composition	unit cell volume (experimental) [Å³]
Pb3O4 (tetragonal, P42/mbc, Z = 4)	510
BH12C6BrN2O4 (P1, 26 atoms per cell, 293 K, diffraction)	282
Nb3Si (Ti3P type, P42/n, Z = 8)	542.1
Cs3TaI8O24 (P31c, Z = 2, 293 K, diffraction)	1324